Simulation summary

Within r2SCAN, Pr4O4Se3 (Amm2) is found to have a wavenumber of the most intense infrared band of 331 cm^-1, a band strength A of the most intense IR absorption of 2314 km/mol, a total intensity of the IR-active modes of 8069 km/mol and a frequency of the highest polar LO mode of 519 cm^-1.
Within r2SCAN+rVV10, BaYAgSe2S (Cmcm) is found to have an Ag phonon band center of 92 cm^-1, a Ba phonon band center of 83 cm^-1, an Y phonon band center of 136 cm^-1, a Se phonon band center of 132 cm^-1 and a S phonon band center of 233 cm^-1.
La4Rh7P6 (Im-3m) was studied in r2SCAN, where its ν equals 0.37, its mass density equals 8.04 g/cm^3 and its bulk modulus B equals 128 GPa.
Within r2SCAN+rVV10 with HSE06 band edges, Sr2GaSiP (P2_1/m) is found to have a p-type Fermi-level pinning energy relative to the valence band maximum of 0.19 eV and an n-type pinning energy below the conduction band minimum of -0.45 eV.
Na3Li3CdCl8 (R-3m) was studied in r2SCAN, where its principal EFG component V_zz at the Na site equals -0.24 ×10²¹ V/m², its asymmetry parameter η of the Na EFG tensor equals 0.66, its modulus of the sodium nuclear quadrupole coupling e²Qq/h equals 0.613 MHz, its highest-frequency Na NQR line equals 0.328 MHz, its principal EFG component V_zz at the Li site equals -0.013 ×10²¹ V/m² and its asymmetry parameter η of the Li EFG tensor equals 0.06.
normal spinel cobalt gallate was studied in HSE06, where its total magnetic moment per atom equals 0.0 μB per atom.
Within r2SCAN+U+rVV10 shifted to the HSE06 gap, Rb2WBr2F4 (I4/mmm) is found to have a static index of refraction (electronic only) of 1.72, an optical dielectric constant of 2.95, a RI at 589 nm of 1.75, a zero-frequency electronic birefringence Δn(0) of 0.171, a birefringence Δn at 589 nm of 0.201 and an absorption threshold for vertical transitions at α = 1 μm⁻¹ of 3.88 eV.
Within r2SCAN, Ta5Rh4Ir (P4/mmm) is found to have a bare intraband plasma frequency ħω_p of 7.04 eV, a lowest bare plasma energy over all polarisations of 6.59 eV, a solar absorptance of an opaque sample of 37 %, a T_lum (film thickness 10 nm) of 16 %, a spectral width of the indefinite-permittivity range of 0.00 eV and an average interband dielectric loss factor ε″ over the 800–2500 nm band of 19.
Within r2SCAN, Mo2AlSi3 (P4mm) is found to have a formation energy of -0.4 eV/atom.
Within r2SCAN shifted to the HSE06 gap, Ra3MgTa2O9 (P-3m1) is found to have an absorption threshold for vertical transitions at α = 1 μm⁻¹ of 5.13 eV, a calculated optical absorption onset relative to E_g of 0.18 eV, an absorption threshold for vertical transitions at α = 10 μm⁻¹ of 5.42 eV, a direct absorption coefficient at 589 nm of 0.00 per μm and a maximum theoretical PV efficiency for a 0.5-micrometer-thick absorber (direct absorption only) of 0.0 %.
The (121) surface of Co4Pt (I4/m) was studied in r2SCAN, where its WF equals 5.0 eV.
Within r2SCAN+rVV10, CeScBr6 (P-31m) is found to have a total magnetic moment per atom of 0.1 μB per atom.
Within r2SCAN+U, Co3PaO6 (P-1) is found to have a saturation magnetization of 0.30 T.
Within r2SCAN+rVV10, Im-3m Fe(110) on F-43m CuI(110) (remark: this method failed a lab check: work of separation) is found to have a W_sep of 1.48 J/m².
Within r2SCAN, Y2Co3Al9 (C2/c) is found to have an average volume per atom of 16 A^3/atom. When Y2Co3Al9 (Cmcm) is measured, the volume is 15.83 Å³/atom (diffraction).
Within HSE06 with r2SCAN's spin-orbit shift, a HfSe3/SnS2 heterobilayer is found to have a calculated bandgap of the bottom layer of 2.457 eV and a calculated bandgap of the top layer of 1.053 eV.
SrPdGa (P6_3/mmc) was studied in r2SCAN, where its N(E_F) equals 0.61 per eV per atom.
Holes in delta-yttrium sulfide was studied in HSE06 with spin–orbit coupling, where its thermopower at 300 K for a doping level of 1e+18 cm⁻³ equals 486 μV K⁻¹, its thermopower at 300 K for a doping level of 1e+19 cm⁻³ equals 290 μV K⁻¹, its thermopower at 300 K for a doping level of 1e+20 cm⁻³ equals 117 μV K⁻¹ and its thermopower at 300 K for a doping level of 1e+21 cm⁻³ equals 39 μV K⁻¹.
Within r2SCAN+rVV10, wurtzite GaSb (P63mc) is found to have a formation energy of -0.2 eV/atom. In experiments on GaSb (F-43m), the formation enthalpy is -41.8 kJ/mol, or -0.217 eV/atom (298 K).
Within PBE0, BaHgS2 (Pmc2_1) is found to have a calculated electronic band gap of 2.6 eV.
Tl2CoBr2F2 (C2/m) was studied in r2SCAN+U+rVV10, where its occupation n_6s per Tl atom equals 1.9, its band center ε_6s − E_VBM of occupied Tl states equals -2.98 eV, its occupation n_6p per Tl atom equals 0.6, its band center ε_6p − E_VBM of occupied Tl states equals -3.01 eV, its occupation n_3d per Co atom equals 7.2 and its band center ε_3d − E_VBM of occupied Co states equals -3.06 eV.
Nb2Ru5GaB2 (P4/mbm) was studied in r2SCAN, where its perceptual lightness L* equals 79, its CIELAB a* (+ red, − green) equals 0.00, its color parameter b* equals 2 and its C* value in CIELAB color space equals 2.
Within r2SCAN+rVV10, P-3m1 HfS2(0001) on Fm-3m Li2S(111) is found to have a W_sep of 0.31 J/m², a shortest film–substrate distance of 2.76 angstrom and an interface dipole potential of 0.85 eV.
MgNi6Al3 (P2_1/m) was studied in r2SCAN, where its formation energy equals -0.4 eV/atom.
Within a learned potential, harmonic, on a structure that the potential relaxed and DFT didn't, Mo2RuAl4B2 (Pmmn) is found to have a lowest zone-center optical phonon frequency (MLIP, imaginary shown as negative) of 77 cm^-1, an ω_max(Γ) (MLIP, no LO-TO splitting) of 760 cm^-1, a lowest cell-doubling zone-boundary phonon frequency (MLIP, imaginary modes shown as negative) of 39 cm^-1, a most negative phonon frequency (MLIP, 0 if no imaginary modes) of 0 cm^-1, a highest phonon wavenumber calculated with a machine-learning force field of 782 cm^-1 and a MLIP-predicted mean phonon wavenumber of 335 cm^-1.
CdZnSeS (P3m1) was studied in r2SCAN, where its powder d_eff equals 15.5 pm/V, its max. d_SHG (all polarizations parallel) equals 35.3 pm/V and its Miller coefficient equals 0.123 pm/V.
Ca3Fe2Zr2SiO12 (I4_1/acd) was studied in r2SCAN+U (remark: without LO-TO splitting), where its maximum zone-center phonon frequency (no LO-TO splitting) equals 950 cm^-1.
Within PET-OMAD-S+D3(BJ) (machine-learned potential), ordered In0.6Ga0.4P0.8As0.2 (I-4m2) is found to have an average volume per atom of 23 A^3/atom.
Within r2SCAN+rVV10, La3Pt2 (R-3m) is found to have a reflectance at 450 nm of 44 %, a reflectance at 550 nm of 59 %, a reflectance at 633 nm of 64 % and a reflectance at 650 nm of 64 %.
The (110) surface plane of CaLaZn (I4mm) (t_film = 10.2 Å) was studied in r2SCAN, where its density of electronic states g(E) within roughly 0.2 eV on either side of the Fermi level equals 1.058 states/eV per atom.
Within r2SCAN, InRuF6 (R-3) is found to have an occupation n_2p per F atom of 5.5 and a band center ε_2p − E_VBM of occupied F states of -5.39 eV.
Ti(CO3)2 (titanium(IV) carbonate) (P-3) was studied in r2SCAN, where its total magnetic moment per atom equals 0.0 μB per atom.